DFT results

crystal	symmetry	case	theory	remark	result	experimental value
trigonal Rb3Lu3Te2S4	P-3m1	-	PBEsol, quasi-harmonic to first order, at constant pressure	-	isobaric heat capacity C_p at 300 K (PBEsol) 293 J/(mol K)	-
zinc blende ZnSe	-	-	PBEsol	-	average linear thermal expansion coefficient at 300 K 7.028 ppm/K; Grüneisen parameter at 300 K 0.787; C_p at 300 K 47.52 J/(mol K); third-law entropy at 298.15 K 72.50 J/(mol K)	linear thermal expansion coefficient = 7.57 10⁻⁶/K (polycrystal, 293 to 443 K), Grüneisen parameter = 0 (zincblende, low-temperature limit, from thermal expansion), heat capacity = 49 J/(mol K) (sphalerite), standard entropy = 16.8 cal/(mol K) (298 K)
triclinic NaHg2AlBr6	P1	-	a learned potential, harmonic, on a structure that the potential relaxed and DFT didn't	-	ω_upper/ω_lower of the lowest phonon gap (MLIP, 1 if none) 1.09; vibrational zero-point energy calculated with a machine learning force field 22.7 meV atom⁻¹; harmonic lattice entropy at 298 K from ML force field phonons 485 J/(mol K)	-
breithauptite (NiSb)	P63/mmc	-	PBEsol	-	third-law entropy at 298.15 K 70.40 J/(mol K)	standard entropy = 78.3 J/(mol K) (γ, 298 K)
hexagonal Y3CuGeSe7	P63	-	a learned potential, harmonic, at constant volume, on a structure that the potential relaxed and DFT didn't	-	lattice specific heat C_v at 298 K (harmonic phonons, ML potential) 284 J/(mol K)	-
vacancy-ordered double perovskite Cs2TeI6	-	-	r²SCAN+rVV10, harmonic	-	edge wavenumber ratio ν_high/ν_low for the first gap in the r2SCAN lattice vibration spectrum (1 in the absence of a gap) 1.5; ZPVE (r²SCAN) 12.2 meV atom⁻¹; lattice vibrational entropy (r2SCAN, T = 298 K) 524.7 J/(mol K)	-
L12 YTl3	-	-	PBEsol, quasi-harmonic to first order, at constant pressure, with the electrons' part, if any	-	isobaric heat capacity C_p at 300 K (PBEsol) 103.6 J/(mol K)	-
corundum-type Co2O3	-	-	PBEsol, harmonic	-	ratio of upper to lower edge frequency of the lowest phonon band gap (PBEsol, 1 if no gap) 1.08; PBEsol zero-point energy 85.6 meV atom⁻¹; S_vib (298 K, PBEsol) 60.0 J/(mol K); PBEsol harmonic phonon heat capacity C_V at 298 K 83.0 J/(mol K)	-
AlB2-type VB2	P6/mmm	-	PET-OMAD-S (machine-learned potential)	-	lowest Γ-point phonon frequency excluding acoustic modes (imaginary reported as negative) 459.6 1/cm; average linear thermal expansion coefficient at 300 K 5.216 ppm/K; linear thermal expansion coefficient perpendicular to the c axis at 300 K 3.845 ppm/K; α_c at 300 K 7.957 ppm/K; Grüneisen parameter at 300 K 1.342; C_p at 300 K 45.42 J/(mol K)	linear thermal expansion coefficient = 7.6 10⁻⁶/K (300 to 1300 K), linear thermal expansion coefficient = 4.7 10⁻⁶/K (in the basal plane, 300 K, high-temperature X-ray powder diffraction), heat capacity = 46.98 J/(mol K) (298 K)
cubic LuGaTe2	Fd-3m	-	a learned potential, quasi-harmonic to first order, at constant pressure, on a structure that the potential relaxed and DFT didn't	-	heat capacity at constant pressure at 300 K by a learned potential 100.4 J/(mol K)	-
tetragonal Sr2Ti2O5	P4/mmm	-	PBEsol, harmonic, at constant volume	-	PBEsol harmonic phonon heat capacity C_V at 298 K 183.6 J/(mol K)	-
cubic ScMg4Rh6P6	Im-3m	-	a learned potential, quasi-harmonic to first order, at constant pressure, on a structure that the potential relaxed and DFT didn't	-	heat capacity at constant pressure at 300 K by a learned potential 386 J/(mol K)	-
rock salt SnAs	-	-	PBEsol, harmonic	-	ratio of upper to lower edge frequency of the lowest phonon band gap (PBEsol, 1 if no gap) 1; PBEsol zero-point energy 20.6 meV atom⁻¹; S_vib (298 K, PBEsol) 84.6 J/(mol K); PBEsol harmonic phonon heat capacity C_V at 298 K 48.6 J/(mol K)	-
tetragonal NaCaNi4As4	P4/mmm	element: Ni	PBEsol, harmonic	-	ratio of upper to lower edge frequency of the lowest phonon band gap (PBEsol, 1 if no gap) 1; PBEsol zero-point energy 30.9 meV atom⁻¹; S_vib (298 K, PBEsol) 339 J/(mol K); PBEsol harmonic phonon heat capacity C_V at 298 K 235 J/(mol K); phonon band centre of the Ni sublattice (DFT-PBEsol) 161 1/cm; DFT-PBEsol per-axis ⟨u²⟩^(1/2) of Ni at T = 298 K 0.111 Å	-
cubic Na	Im-3m	-	PET-OMAD-S (machine-learned potential)	doubtful	average linear thermal expansion coefficient at 300 K 61.62 ppm/K; Grüneisen parameter at 300 K 1.316; C_p at 300 K 26.33 J/(mol K); third-law entropy at 298.15 K 49.56 J/(mol K)	linear thermal expansion coefficient = 71 10⁻⁶/K, Grüneisen parameter = 1.31, heat capacity = 28.2 J/(mol K) (β, 298 K), standard entropy = 12.2 cal/(mol K) (298 K, heat capacity integration)
C14 Laves phase YTc2	-	at: M	PET-OMAD, harmonic, on a structure that the potential relaxed and DFT didn't	-	ω_upper/ω_lower of the lowest phonon gap (MLIP, 1 if none) 1; vibrational zero-point energy calculated with a machine learning force field 28.5 meV atom⁻¹; harmonic lattice entropy at 298 K from ML force field phonons 103.5 J/(mol K); lowest phonon frequency at the M point from a machine-learning potential (negative if imaginary) 73 1/cm	-